DFT results

We ran PET-OMat, by thermodynamic integration on lutetium vanadium boride (LuVB4) (Cmmm) and found that its Tm (universal MLIP) is 2516 K, its latent heat of fusion (universal MLIP) is 305.4 kJ/mol and its solid-to-liquid volume change predicted by a foundation-model potential is 14.9 %. We ran PET-OMAD-S (machine-learned potential) on yttrium thallium selenide (YTlSe2) (R-3m) and found that its softest optical mode frequency at q = 0 (negative if unstable) is 43.55 cm⁻¹, its orientation-averaged linear thermal expansion coefficient αL(300 K) is 22.52 10⁻⁶/K, its linear thermal expansion coefficient perpendicular to the c axis at 300 K is 8.449 10⁻⁶/K, its αc at 300 K is 50.66 10⁻⁶/K, its Grüneisen γ(300 K) is 1.969 and its Cp(300 K) is 101.12 J/(mol K). We ran PET-OMAD-S (machine-learned potential) on Hf2CN (P4/mmm) and found that its entropy at 298.15 K is 83.40 J/(mol K). When LiMnGeF7 (P3) is calculated with a learned potential, harmonic, at constant volume, on a structure that the potential relaxed and DFT didn't, the harmonic heat capacity at 298 K by a learned potential is 200 J/(mol K). We ran r²SCAN, harmonic on zinc-blende GaN and found that its high-to-low edge ratio of the lowest-lying vibrational band gap at the r2SCAN level (1 if no gap opens) is 1.57, its maximum phonon energy ħω_max (r²SCAN) is 735 cm⁻¹, its min ω_opt(Γ) (r2SCAN, < 0 if imaginary) is 546 cm⁻¹ and its constant-volume heat capacity at 298 K (r2SCAN, harmonic approximation) is 34.8 J/(mol K). As measured, GaN (wurtzite, P63mc) has a heat capacity of 35.3 J/(mol K) (300 K). When B1 AgBr is calculated with PBEsol, the orientation-averaged linear thermal expansion coefficient αL(300 K) is 28.20 10⁻⁶/K, the Grüneisen γ(300 K) is 2.491, the Cp(300 K) is 52.32 J/(mol K) and the entropy at 298.15 K is 103.54 J/(mol K). Experiment gives it a linear thermal expansion coefficient of 35 10⁻⁶/K (NaCl type), a Grüneisen parameter of 2.1 (from thermal expansion, compressibility and heat capacity), a heat capacity of 52.38 J/(mol K) (298 K) and a standard entropy of 107 J/(mol K) (cubic, 298 K). When cadmium lead fluoride (CdPb3F8) (Pm-3m) is calculated with PET-OMAD-S (machine-learned potential), the orientation-averaged linear thermal expansion coefficient αL(300 K) is 26.50 10⁻⁶/K, the Grüneisen γ(300 K) is 2.646, the Cp(300 K) is 298.7 J/(mol K) and the entropy at 298.15 K is 423.4 J/(mol K). We ran a learned potential, quasi-harmonic to first order, at constant pressure, on a structure that the potential relaxed and DFT didn't on Zn2Rh5SiB2 (P4/mbm) and found that its MLIP-predicted specific heat at constant pressure at 300 K is 222 J/(mol K). When Hf3SiN (Cmcm) is calculated with PBEsol, quasi-harmonic to first order, at constant pressure, with the electrons' part, if any, the Cp at 300 K (PBEsol) is 110.5 J/(mol K). We ran PBEsol, harmonic, at constant volume on zirconium germanide (ZrGe) (Cmcm) (element: Ge) and found that its constant-volume heat capacity at 298 K (PBEsol, harmonic approximation) is 46.8 J/(mol K). When rock-salt YN (Fm-3m) is calculated with PBEsol, the orientation-averaged linear thermal expansion coefficient αL(300 K) is 8.238 10⁻⁶/K, the Grüneisen γ(300 K) is 1.754, the Cp(300 K) is 42.10 J/(mol K) and the entropy at 298.15 K is 42.08 J/(mol K). Experimentally, YN (Fm-3m) has a heat capacity of 39.3 J/(mol K) (298 K) and a standard entropy of 37.67 J/(mol K) (298 K). We ran PBEsol on B2 RuAl (Pm-3m) and found that its orientation-averaged linear thermal expansion coefficient αL(300 K) is 7.863 10⁻⁶/K, its Grüneisen γ(300 K) is 1.828, its Cp(300 K) is 45.84 J/(mol K) and its entropy at 298.15 K is 50.82 J/(mol K). We ran a learned potential, harmonic, on a structure that the potential relaxed and DFT didn't on cesium sodium rhodium fluoride (Cs2NaRhF6) (Fm-3m) and found that its first phononic band gap edge ratio from a machine-learned interatomic potential (upper/lower, 1 when there is no gap) is 1.14, its MLIP zero-point energy E_ZPE is 43.5 meV/atom and its vibrational entropy at 298 K from a machine-learning potential is 292 J/(mol K). We ran PBEsol on lead magnesium sulfide (Pb2MgS3) (P-3m1) and found that its entropy at 298.15 K is 232.56 J/(mol K). When lithium dysprosium sulfide (LiDyS2) (P6_3mc) is calculated with PBEsol, harmonic, at constant volume, the constant-volume heat capacity at 298 K (PBEsol, harmonic approximation) is 92.0 J/(mol K). We ran PBEsol on ZrSiO (P4/nmm) and found that its softest optical mode frequency at q = 0 (negative if unstable) is 153.8 cm⁻¹, its orientation-averaged linear thermal expansion coefficient αL(300 K) is 9.449 10⁻⁶/K, its linear thermal expansion coefficient perpendicular to the c axis at 300 K is 10.60 10⁻⁶/K, its αc at 300 K is 7.157 10⁻⁶/K, its Grüneisen γ(300 K) is 1.976 and its Cp(300 K) is 63.75 J/(mol K). We ran PBEsol, harmonic, at constant volume on DyRh4In3 intermetallic (Im-3m) and found that its constant-volume heat capacity at 298 K (PBEsol, harmonic approximation) is 192.0 J/(mol K). We ran PBEsol on Ti2CN (P4/mmm) and found that its orientation-averaged linear thermal expansion coefficient αL(300 K) is 6.154 10⁻⁶/K, its Grüneisen γ(300 K) is 1.729, its Cp(300 K) is 71.20 J/(mol K) and its entropy at 298.15 K is 52.40 J/(mol K). As measured, TiC0.5N0.5 (alloy, Fm-3m) has a linear thermal expansion coefficient of 8.8 10⁻⁶/K (298 to 1273 K, high-temperature powder XRD). When LiLaTe2 (R-3m) (temperature: 300) is calculated with PET-MAD, anharmonic (SCPH), at 300 K, on a structure that the potential relaxed and DFT didn't, the volume at 300 K from SCPH with a machine-learned potential is 32.37 Å^3/atom and the lattice vibrational entropy at T = 300 K (SCPH, ML force field) is 175.6 J/(mol K). We ran PBEsol, quasi-harmonic to first order, at constant pressure, with the electrons' part, if any on lutetium copper arsenide (LuCuAs2) (P4/nmm) and found that its Cp at 300 K (PBEsol) is 98.8 J/(mol K). We ran a learned potential, quasi-harmonic to first order, at constant pressure, on a structure that the potential relaxed and DFT didn't on lanthanum aluminum germanide (La2Al3Ge4) (Cmce) and found that its MLIP-predicted specific heat at constant pressure at 300 K is 218.7 J/(mol K). When BAl2P2As (I-4m2) is calculated with PBEsol, the softest optical mode frequency at q = 0 (negative if unstable) is 91.46 cm⁻¹, the orientation-averaged linear thermal expansion coefficient αL(300 K) is 3.757 10⁻⁶/K, the Grüneisen γ(300 K) is 0.584, the Cp(300 K) is 120.84 J/(mol K) and the entropy at 298.15 K is 123.84 J/(mol K). When Mg3ZnS4 (Pmn21) is calculated with a learned potential, harmonic, on a structure that the potential relaxed and DFT didn't, the first phononic band gap edge ratio from a machine-learned interatomic potential (upper/lower, 1 when there is no gap) is 1.04, the MLIP zero-point energy E_ZPE is 45.2 meV/atom and the vibrational entropy at 298 K from a machine-learning potential is 208.0 J/(mol K). We ran PBEsol, quasi-harmonic to first order, at constant pressure on barium carbide (BaC6) (R-3m) and found that its Cp at 300 K (PBEsol) is 82.6 J/(mol K).